formula  space group  theory  result  lab value
Rb<sub>2</sub>KAgCl<sub>4</sub>  No. 63  r²SCAN+rVV10 shifted to the HSE06 gap  index of refraction for a-polarized light (589 nm) 1.65; b-axis refractive index at 589 nm 1.64; index of refraction for c-polarized light (589 nm) 1.62  -
Dy<sub>3</sub>NiAlS<sub>7</sub>  No. 173  r²SCAN shifted to the HSE06 gap  refractive index perpendicular to the c axis at 589 nm 2.57; index of refraction for c-polarized light (589 nm) 2.62  -
Li4SBr2  P4122  r²SCAN shifted to the HSE06 gap  refractive index perpendicular to the c axis at 589 nm 1.78; index of refraction for c-polarized light (589 nm) 1.77  -
SrCr(PO<sub>4</sub>)<sub>2</sub>  No. 2  r²SCAN+U shifted to the HSE06 gap  589 nm refractive index along an indicatrix axis inclined at 29° to a 1.82; n(589 nm) at 14° from c 2.07; principal refractive index at 589 nm (34° from b) 2.31  -
Bi<sub>2</sub>MgHfO<sub>6</sub>  No. 14  r²SCAN shifted to the HSE06 gap + SOC  b-axis refractive index at 589 nm 2.48; refractive index at 589 nm approximately along c* 2.52; 589 nm refractive index along an indicatrix axis inclined at 3° to a 2.56  -
BaLa<sub>2</sub>RuO<sub>7</sub>  No. 14  r²SCAN shifted to the HSE06 gap  n(589 nm) at 46° from c 2.39; principal refractive index at 589 nm (39° from b) 2.78; n(589 nm) at 47° from c 3.22  -
Ag<sub>2</sub>PbSnBr<sub>6</sub>  No. 148  r²SCAN+rVV10 shifted to the HSE06 gap  refractive index perpendicular to the c axis at 589 nm 2.46; index of refraction for c-polarized light (589 nm) 2.51  -
K<sub>3</sub>NaAg<sub>2</sub>P<sub>2</sub>  No. 6  r²SCAN+rVV10 shifted to the HSE06 gap  n(589 nm) at 37° from c 2.70; 589 nm refractive index along an indicatrix axis inclined at 49° to a 3.29; b-axis refractive index at 589 nm 4.26  -
orthorhombic Ga2Se3  Imm2  r²SCAN+rVV10 shifted to the HSE06 gap  index of refraction for a-polarized light (589 nm) 2.82; b-axis refractive index at 589 nm 2.86; index of refraction for c-polarized light (589 nm) 2.90  Ga2Se3 (F-43m): refractive index 2.7 (Wemple-DiDomenico fit to the index from reflectance below the gap)
Rb<sub>3</sub>NpCl<sub>7</sub>  No. 8  r²SCAN+rVV10 shifted to the HSE06 gap  589 nm refractive index along an indicatrix axis inclined at 12° to a 1.68; n(589 nm) at 50° from c 1.71; b-axis refractive index at 589 nm 1.73  -
RhSbSe  No. 29  r²SCAN shifted to the HSE06 gap  index of refraction for a-polarized light (589 nm) 5.28; b-axis refractive index at 589 nm 5.71; index of refraction for c-polarized light (589 nm) 5.27  -
Ca<sub>2</sub>GaSbSe<sub>5</sub>  No. 36  r²SCAN+rVV10 shifted to the HSE06 gap  index of refraction for a-polarized light (589 nm) 3.64; b-axis refractive index at 589 nm 3.40; index of refraction for c-polarized light (589 nm) 3.59  -